Simulation summary

We ran r²SCAN with HSE06 band edges on the barium vacancy in rhombohedral Ba2ZnTeO6 (R-3m) (6c site (0, 0, 0.28), most favorable growth conditions for this defect) (remark: The perfect crystal gains by a distortion that a defect or a carrier set off in another calculation, so it is probably unstable at 0 K, and these numbers are for the undistorted form) and found that its formation energy with the Fermi level at midgap is 1.63 eV.
We ran HSE12 on rhombohedral Mg3Cd4Se7 (R3m) and found that its calculated energy band gap is 2.19 eV.
We ran GGA-PBEsol on alpha-PbO2-type germanium dioxide (Pbcn) (ε_biax = +1.5% in the (001) plane, all other strains zero) (remark: without LO-TO splitting) and found that its top zone-centre optical mode is 745 1/cm. Experiment gives unstrained GeO2 (rutile-type, P42/mnm) a highest zone-centre phonon of 873 cm⁻¹ (300 K, micro-Raman spectroscopy).
When an iron-for-vanadium substitution in trigonal UV2O6 (P-31m) (1 out of 6) is calculated with GGA-PBEsol, the a-axis lattice constant is 4.947 Å, the lattice parameter c is 4.763 Å, the average of the 6 shortest interatomic distances from the doping site is 2.018 Å and the atomic volume change ΔΩ/Ω_0 is -0.112 %.